Simulation summary

Formula & Symmetry & System & Theory & Remark & Result & experiment \\
\hline
Li2TlAlSe4 & I-4 & -2% biaxial strain in the (001) plane & HSE06 & - & calculated direct band gap 2.344 eV & - \\
monolayer MoTe2 on Cu3Au(111) & - & - & r2SCAN+rVV10 with HSE06 band edges & this method failed a lab check: a barrier's change between two contacts, against spectra & electron injection barrier 0.542 eV; hole injection barrier 0.834 eV & - \\
Rb₂NaNi₂F₇ & I4/mmm & - & r2SCAN+U & - & m*_DOS (electrons) 8.1 m0; effective density of states in the conduction band at 300 K 5.7e+20 per cm³; energy distance to the next-lowest conduction band with the same spin orientation 0.00 eV; mh* (DOS) 34 m0; Nv at 300 K 5.1e+21 per cm³; separation of the two highest valence bands in the VBM spin channel 0.00 eV & - \\
GaAs(001)–AlLaO₃ interface & - & - & r2SCAN with dielectric-dependent hybrid r2SCAN band edges & a learned potential made the glass; this method failed its lab check & hole injection barrier 2.78 eV; internal photoemission threshold 3.48 eV & - \\
Ca₄Cu₂Al₃ & C2/m & - & r2SCAN & - & interband imaginary permittivity ε″ at 0.5 eV 78; interband imaginary permittivity ε″ at 0.75 eV 45; interband imaginary permittivity ε″ at 1 eV 29; interband imaginary permittivity ε″ at 1.25 eV 24; interband imaginary permittivity ε″ at 1.5 eV 21; interband imaginary permittivity ε″ at 2 eV 13 & - \\
LaMgB & Cmcm & - & r2SCAN & - & free-carrier plasma energy without interband screening 4.55 eV; unscreened plasma energy (minimum over polarisation directions) 3.09 eV; lowest plasmon excitation energy 8.72 eV; plasmonic figure of merit −ε′/ε″ at 633 nm 0.56; total solar absorptance of an opaque surface 36 %; visible transmittance T_vis at a film thickness of 10 nm 31 % & - \\
Mg₃ZrIn₄ & I4/mmm & - & r2SCAN & - & Drude plasma energy ħΩ_p 4.65 eV; RMS Fermi velocity 6.78 ×10⁵ m/s; ρλ 16.9 ×10⁻¹⁶ Ω m²; lowest free-carrier plasma energy 4.55 eV; highest plasma frequency ωp in any direction 4.85 eV; ρλ product along the best axis 14.6 ×10⁻¹⁶ Ω m² & - \\
RhCuGa₄ & I4₁/amd & - & r2SCAN & - & occupation n_4d per Rh atom 8.4; occupied Rh 4d band center relative to the Fermi level -2.79 eV; occupation n_3d per Cu atom 9.7; occupied Cu 3d band center relative to the Fermi level -3.86 eV; occupation n_4s per Ga atom 1.1; occupied Ga 4s band center relative to the Fermi level -6.58 eV & - \\
arsenopyrite-type RhSb₂ & - & Sb-site O (O_Sb), 4e (0.16, 0.14, 0.83), under optimal growth conditions for forming this defect & r2SCAN with HSE06 band edges & further charges may be stable & charge-state +1 formation energy (EF at the VB maximum) 2.62 eV; charge-state -1 formation energy (EF at the VB maximum) 2.67 eV & - \\
Ba₂Ni₂Rh & R3̄m & - & r2SCAN+rVV10 & - & width of the hyperbolic frequency range 0.00 eV; average interband ε₂ between 800 and 2500 nm 25 & - \\
MnGa₆ & P2₁/m & - & r2SCAN & - & principal component of the electric field gradient at the manganese site 2.35 ×10²¹ V/m²; Mn-site field-gradient asymmetry parameter 0.62; size of the Mn NMR quadrupolar coupling CQ 18.7 MHz; frequency of the uppermost Mn NQR line 5.27 MHz & - \\
MnSbSe4 & C2/m & at 300 K & r2SCAN+rVV10 & - & frequency below which phonons contribute 50% of κL 48 cm-1; frequency below which phonons contribute 90% of κL 98 cm-1 & - \\
Mn₃InC & Pm3̄m & - & r2SCAN & - & density of states at the Fermi level 0.47 per eV per atom & - \\
ordered LaP₀.₅As₀.₅ & Imma & - & PBEsol & - & heat of formation -1.55 eV/atom & - \\
Mg₂FeF₆ & P4₂/mnm & - & r2SCAN+U & - & mean onsite force constant of the magnesium atoms 192 N/m; mean onsite force constant of the iron atoms 202 N/m; mean onsite force constant of the fluorine atoms 121 N/m & - \\
SrLaAlO₄ & I4mm & temperature: 300 & Boltzmann equation in PET-MAD, on a structure that the potential relaxed and DFT didn't & - & coherence fraction κC/κL at 300 K (MLIP, BTE) 5.00 %; relative contribution of four-phonon processes to the scattering of heat-carrying modes at 300 K, from the Boltzmann transport equation with a machine-learned potential 7.0 %; phonon mean free path at 50% cumulative lattice thermal conductivity at 300 K (BTE, machine-learning potential) 29.4 nm; κph(300 K) along a from Boltzmann transport with a machine-learned force field 8.94 W m-1 K-1; κph,b (300 K, MLIP + BTE) 8.94 W m-1 K-1; lattice contribution to the c-axis thermal conductivity at 300 K from Boltzmann transport theory with a machine learning potential (MLP) 5.33 W m-1 K-1 & SrLaAlO4 (I4/mmm): thermal conductivity 6.1 W/(m K) (single crystal, Yb-doped laser crystal) \\
BiInTa₂O₈ & P1̄ & CB electrons & HSE06 + SOC & - & maximum PF/τ at 300 K 12 ×10¹⁰ W/(m K² s); maximum PF/τ at 600 K 12 ×10¹⁰ W/(m K² s); maximum PF/τ at 900 K 12 ×10¹⁰ W/(m K² s) & - \\
TaRu₇ & P6̄m2 & - & r2SCAN & - & (1/ρ)(dρ/dT) at 300 K 0.37 % per K; specific electrical resistance at 77 K 3.1 μΩ-cm; lowest 8 nm nanowire resistivity among the three axes at 300 K 23 μΩ-cm; current-weighted electron mean free path at 300 K 3.7 nm; τ_Drude (300 K) 6.0 fs; electron thermal conductivity ke at 300 K (WF law) 31 W m-1 K-1 & - \\
NaPdO₆Br & P312 & - & r2SCAN & - & atomic volume 12.3 Å^3/atom & - \\
Y₂BiPuO₈ & Cmmm & - & r2SCAN+U & - & Pu spin moment magnitude (with SOC) 2.57 μB & - \\
C₁₉H₁₃IN₂O₂ & P2₁ & - & r2SCAN+rVV10 shifted to the HSE06 gap & - & refractive index at 589 nm for light polarized along b 1.74; refractive index n for 589 nm light polarised at 29° to the c axis 2.02; refractive index n at 40° from [100] (λ = 589 nm) 2.13 & - \\
Ta(110) on a TiO2-terminated SrTiO₃(001) (cubic perovskite structure) substrate & - & - & r2SCAN+rVV10 & this method failed a lab check: a work of adhesion's change between two substrates & interface separation energy 2.73 J/m^2; metal–substrate work of adhesion Wa (not exceeding 2σ_metal) 2.73 J/m^2; Young–Dupré contact angle 92.6 deg & - \\
K₂CrCl₆ & Fm3̄m & - & r2SCAN+U+rVV10 & - & total magnetic moment per atom 0.22 μB/atom & - \\
BaHgNpBr6 & P312 & - & r2SCAN+rVV10 & - & Np–Br nearest-neighbor distance 2.78 angstrom; Ba–Br nearest-neighbor distance 3.22 angstrom; Hg–Br nearest-neighbor distance 3.47 angstrom & - \\
BeP₂ & C2/c & - & HSE06 + SOC & - & intrinsic electrical conductivity in the most conductive direction divided by the relaxation time at 900 K 0.00097 ×10¹⁸ per Ω m s; undoped conductivity-to-relaxation-time ratio in the second most conductive principal direction at 900 K 0.00096 ×10¹⁸ per Ω m s; electrical conductivity divided by relaxation time (undoped, third-best conducting axis, 900 K) 0.00088 ×10¹⁸ per Ω m s & - \\
PaNpO₄ & P4/mmm & - & r2SCAN & - & E_above_hull 0.0 meV/atom; cohesive energy (E_coh) 7.54 eV/atom; density ρ 10.85 g/cm³ & - \\
NbMnRu2 & P4/mmm & - & r2SCAN & - & lowest zone-centre optic mode frequency (negative when imaginary) 141.2 cm-1 & - \\
Mn₂Pd₃ & I4/mmm & magnetic configuration: parallel & MS-B86bl & - & mean density of states in a window of roughly ±0.4 eV centred on EF 0.447 states/eV per atom; spin polarisation near the Fermi level -16.44 %; maximum local spin moment 4.045 μB & Mn2Pd3 (phase not stated): ordered moment 4.3 μB (for Mn, neutron diffraction) \\
CaYCuTe₂Se & Cmcm & - & HSE06 + SOC & - & intrinsic σ/τ at 600 K 0.00017 ×10¹⁸ per Ω m s; intrinsic σ/τ at 900 K 0.0082 ×10¹⁸ per Ω m s & - \\
CaMg₅P₄ & P3̄m1 & 600 K & r2SCAN & - & κ_lat (a axis) 1.6 W m-1 K-1; LTC along the b-axis 1.6 W m-1 K-1; κ_lat (c axis) 1.5 W m-1 K-1 & - \\
BaGe & Cmcm & - & r2SCAN & - & atomic volume 33.1 Å^3/atom & volume 32.45 Å³/atom (diffraction) \\
Ru₂Si(010) covered by AuSn(101̄1) & - & - & r2SCAN+rVV10 & - & work of separation per unit area 2.52 J/m^2; shortest interfacial contact distance 2.50 angstrom; contact potential difference Φ(AuSn) − Φ(Ru₂Si) -0.564 eV & - \\